When Ga3AsTeSe2 (Cm) is calculated with r²SCAN+rVV10, the nearest neighbours (Ga–Se) is 2.33 Å, the nearest neighbours (Ga–As) is 2.44 Å and the nearest neighbours (Ga–Te) is 2.61 Å. We ran r2SCAN on Au2AlSn (R-3m) and found that its mean interband ε2 from 800 to 2500 nm is 47. When Rb2WO2F4 (C2/m) is calculated with r2SCAN, the mean Bader basin volume (Rb) is 24.6 Å³, the mean Bader basin volume (W) is 8.6 Å³, the mean Bader basin volume (O) is 16.9 Å³ and the mean Bader basin volume (F) is 14.7 Å³. When NiCu4Zn3 (C2/m) is calculated with r2SCAN, the colour CIELAB (L*) is 87, the colour CIELAB (a*) is -1, the colour CIELAB (b*) is 5 and the colour CIELAB (C*) is 6. We ran HSE06 on Sb_Nb in amorphous Nb28.57O71.43 (site-averaged) (remark: this method failed its lab check; a learned potential made the glass; the carrier often lies away from the defect) and found that its transition level above valence band (+1/0) is 0.98 eV and its transition level below conduction band (+1/0) is 3.34 eV. When MnFe3Zn2Al2 (Fmmm) is calculated with PET-OMat-S (machine-learned potential) (remark: doubtful: it relaxed to a cell whose proportions differ from the given one's by over 8%), the formation energy is -0.14 eV per atom. When K2Li4SbAs (Pmm2) is calculated with r2SCAN, the energy above hull is 24 meV/atom, the cohesive energy is 2.38 eV/atom, the density is 2.47 g/cm³ and the formation energy with spin-orbit coupling is -0.701 eV/atom. We ran r²SCAN with HSE06 band edges on N_O in ordered In0.5Ga1.5O3 (Cm) (Wyckoff site 2a, x = 0.31, y = 0, z = 0.41) (remark: The perfect crystal gains by a distortion that a defect or a carrier set off in another calculation, so it is probably unstable at 0 K, and these numbers are for the undistorted form) and found that its unpaired electrons (charge 0) is 1 and its unpaired electrons (charge -1) is 0.00. When RhIr3 (I4/mmm) is calculated with r2SCAN, the bulk modulus is 357 GPa. When Cu2NiO3 (Pmmn) is calculated with r²SCAN+U, the rms displacement at 298 K (Cu, a) is 0.064 Å, the rms displacement at 298 K (Cu, b) is 0.074 Å, the rms displacement at 298 K (Cu, c) is 0.090 Å, the rms displacement at 298 K (Ni, a) is 0.061 Å, the rms displacement at 298 K (Ni, b) is 0.074 Å and the rms displacement at 298 K (Ni, c) is 0.073 Å. When CaAlAs (Pnma) is calculated with r2SCAN, the mean Bader charge (Ca) is 1.43 e, the mean Bader charge (Al) is 0.66 e and the mean Bader charge (As) is -2.09 e. We ran r2SCAN on Ag5Zn5Ga2 (C2/m) and found that its volume is 15.7 Å³ per atom. We ran r²SCAN+rVV10 on a Nb(110) coating on HfN(001) and found that its work of separation is 3.18 J/m², its work of adhesion (at most twice the metal's surface energy) is 3.18 J/m², its contact angle is 74 degrees and its spacing is 2.23 Å. When Nb2CTeS (P3m1) is calculated with r²SCAN+rVV10, the volume is 17.7 Å³ per atom. We ran PBEsol+DMFT on the (110) surface of Co2Ni3 (I4/mmm) (3.4 Å film) and found that its largest lasting moment of a d shell in the paramagnet is 1.564 μB and its largest instantaneous moment of a d shell is 1.840 μB. We ran r2SCAN on Pd9Au2Bi (P4/mmm) and found that its volume is 16.1 Å³ per atom. When Ba2Fe4CP3 (Amm2) is calculated with r2SCAN, the volume is 17.9 Å³ per atom. When Y2OSe2 (Pnma) is calculated with r2SCAN, the elastic constant (C44) is 25.7 GPa, the elastic constant (C55) is 32.4 GPa and the elastic constant (C66) is 24.3 GPa. When Zr3VTa6Si8 (P1) is calculated with HSE06 (remark: doubtful: it includes the strain energy of another functional's geometry), the formation energy is -0.81 eV per atom. We ran HSE06 on MgHfYAg (P4mm) and found that its computed band gap is 0.00 eV. When Mg2CdO3 (P-3m1) is calculated with r²SCAN with HSE06 band edges, the p type limit above valence band is 0.64 eV and the n type limit below conduction band is 0.33 eV. We ran PBEsol on Nb2MoCu (P4/mmm) and found that its bulk modulus is 202 GPa. We ran r²SCAN with HSE06 band edges on Si on Ga's site in GaAlP2 (P-4m2) and found that its transition level above valence band (+1/0) is 2.22 eV and its transition level below conduction band (+1/0) is 0.06 eV. Measurements on Mn3SnC (Pm-3m) find an ordered moment of 2.4 μB (cubic antiperovskite, powder, for Mn, neutron diffraction) and a saturation moment per atom of 0.42 μB (perovskite, ferromagnetic, per Mn atom). We ran r2SCAN on Mn3SnC (Pm-3m) and found that its largest atomic moment is 3.04 μB, its magnetisation is 0.00 T, its size of the spin polarisation at Fermi level is 0.00 % and its lead of parallel spins over the best other order is -86 meV per magnetic atom. When Ru-99 Mossbauer data on Tl3RuBr6 (P21/c) is calculated with r²SCAN+rVV10, the isomer shift against Ru metal (Ru) is -0.72 mm/s, the quadrupole coupling (Ru) is 1.20 mm/s, the field gradient Vzz (Ru) is 15.5 ×10²¹ V/m² and the field gradient's asymmetry (Ru) is 0.79. When Mn2Ge3O8 (C2/m) is calculated with r²SCAN+U, the elastic constant (C44) is 92.4 GPa, the elastic constant (C55) is 57.4 GPa, the elastic constant (C66) is 28.4 GPa, the elastic constant (C15) is 16.2 GPa, the elastic constant (C25) is -10.9 GPa and the elastic constant (C35) is -64.7 GPa. When Zn2SnO4(010) [Imma] [spinel (110)] with an InP(110) [F-43m] overlayer is calculated with r²SCAN+rVV10, the work of separation is 1.73 J/m², the shortest distance across is 2.13 Å and the interface dipole is 0.18 eV. When Ti2AgSn (P4/mmm) is calculated with r2SCAN, the states at the Fermi level is 0.29 per eV per atom. We ran HSE06 on Pd_Ta in amorphous Ta28.57O71.43 (site-averaged) (remark: this method missed its lab check; a learned potential made the glass) and found that its vertical level above valence band (charge -2 to -1) is 0.71 eV, its vertical level below conduction band (charge -2 to -1) is 4.17 eV, its vertical level above valence band (charge -2 to -3) is 3.86 eV, its vertical level below conduction band (charge -2 to -3) is 1.02 eV, its vertical level above valence band (charge -3 to -2) is 1.23 eV and its vertical level below conduction band (charge -3 to -2) is 3.66 eV. We ran r2SCAN on ScNiRuIn (F-43m) (remark: metallic, and in good metals electrons carry most of the heat) and found that its electronic thermal conductivity by Wiedemann Franz at 300 K is 50 W/(m K), its bulk over shear modulus is 2.21, its longitudinal sound speed is 5.37 km/s, its transverse sound speed is 2.85 km/s, its mean sound speed is 3.19 km/s, its Debye temperature is 379 K and its minimum lattice thermal conductivity is 0.98 W/(m K). When Sr3Ni3Ga4 (R3m) is calculated with r2SCAN, the electrons per atom (filled shells, Ni 3d) is 8.9, the band centre from the Fermi level (filled shells, Ni 3d) is -1.79 eV, the electrons per atom (filled shells, Ga 4s) is 1.4, the band centre from the Fermi level (filled shells, Ga 4s) is -6.35 eV, the electrons per atom (filled shells, Ga 4p) is 2.7 and the band centre from the Fermi level (filled shells, Ga 4p) is -2.37 eV. We ran PBEsol on Sn substituting for Ti (7-fold site) in Ti3B4 (C2/m) (1 in 15) and found that its density of states within about 0.4 eV of the Fermi level is 0.343 states/eV per atom.